Computed values

Y$_4$Ba$_3$O$_9$ (R3), -1% (10$\bar{1}$0) biaxial strain
functional: HSE06
calculated bandgap: 4.97 eV
measured: unstrained Y4Ba3O9 (R3): band gap = 5.59 eV (powder, diffuse reflectance)